rhombohedral CdIn4P4S (R3m), (0001)-plane biaxial strain: -1% by PET-OMat-S (machine-learned potential) -> energy relative to the unstrained cell 2.104 meV/atom, mean in-plane stress, positive in tension -1.265 GPa
triclinic MgMn4Ta4Nb4O24 (P1) by HSE06 -> sizes of the largest moments within atomic spheres (Mn) 4.24 μB
cubic Mg6SnO8 (Fm-3m), Mg-site Cu, sublattice concentration 1/24 by r2SCAN -> net spin moment of the cell 1 μB, largest spin moment on one atom 0.692 μB
monoclinic RbPuBr5 (C2/c) by r²SCAN+rVV10 -> electron mass (at 3° from [101]) 6.3 m_e, electron mass (along b) 19 m_e
tetragonal HfZrNi2Si4 (P4mm), at a pressure of 6 GPa by r2SCAN -> volume 14.4 Å³/atom
Cs2PtI6 (Fm-3m) by DD-r²SCANH with spin-orbit coupling -> excess of the least direct gap over the band gap by DD-r2SCANH 0.16 eV
La2RuOsP2O2 (P-4m2), 189Os Mössbauer spectrum by r2SCAN -> isomer shift against a source of ¹⁸⁹Ir (Os) 0.33 mm/s
monoclinic SrGeV2O8 (C2/m) by PBEsol (remark: doubtful) -> mean electron effective mass 2.84 m_e
tetragonal SrInAlTe4 (P4/nbm) by r²SCAN + SOC (remark: The undoped crystal's own electrons and holes change the coefficient by 10 μV/K or more up to 10¹⁸ per cm³ at 900 K, and the second set's often at heavier doping and lower temperature too. Those values hang on the gap, and on giving electrons and holes the same relaxation time. r2SCAN usually makes a gap too narrow. HSE06 gives these bands a gap of 1.27 eV) -> undoped Seebeck coefficient (a, 600 K) -404 μV/K, undoped Seebeck coefficient (a, 900 K) -316 μV/K, undoped Seebeck coefficient (c, 600 K) -601 μV/K, undoped Seebeck coefficient (c, 900 K) -435 μV/K
tetragonal Sc2TiInN (P4/mmm) by r2SCAN -> colour CIELAB (L*) 77, colour CIELAB (a*) -2, colour CIELAB (b*) 0.00, colour CIELAB (C*) 2
orthorhombic HgSO4 (Pmn21) by r2SCAN -> energy above hull 0.0 meV/atom, cohesive energy 3.60 eV/atom, density 6.39 g/cm³, formation energy with spin-orbit coupling -1.126 eV/atom; vs lab value: density 6.47 g/cm³ (orthorhombic, 298 K), formation enthalpy -707.4 kJ/mol (powder, standard thermochemical table)
hexagonal TaAu2Al (P63/mmc) by rev-vdW-DF2 (remark: doubtful: it includes the strain energy of another functional's geometry) -> formation energy -0.02 eV/atom
orthorhombic Ag2GeO3 (P212121) by Boltzmann equation in r²SCAN -> share of the lattice thermal conductivity that is tunnelling between modes at 300 K by the Boltzmann equation in r2SCAN 27.77 %, ratio of the best direction's lattice thermal conductivity to the worst's at 300 K by the Boltzmann equation in r2SCAN 1.38, lattice thermal conductivity in its worst direction at 300 K by the Boltzmann equation in r2SCAN 1.15 W/(m K), mean width of the phonons, as a share of their frequency, at 300 K by the Boltzmann equation in r2SCAN 4.17 %, mean lattice thermal conductivity in r2SCAN at 300 K 1.38 W/(m K)
HfZrO4 (Pc), Al on Zr's site next to Ti on Hf's site, an ordered alloy by PBE0 (remark: the host may rearrange around Al_Zr–Ti_Hf(+1)) -> binding energy (positive if they attract) (Al_Zr(0) + Ti_Hf(+1) → Al_Zr–Ti_Hf(+1)) 0.23 eV
monoclinic SrAgF4 (C2/m), temperature: 300 K by r2SCAN -> lattice thermal conductivity within one 100 nm grain (a) 2.2 W/(m K), lattice thermal conductivity within one 100 nm grain (b) 2.2 W/(m K), lattice thermal conductivity within one 100 nm grain (c) 2.5 W/(m K)
monoclinic PtTe5 (C2/m) by r²SCAN+rVV10 -> states at the Fermi level per eV per atom of its element (Pt 5d) 0.27, states at the Fermi level per eV per atom of its element (Te 5s) 0.019, states at the Fermi level per eV per atom of its element (Te 5p) 0.28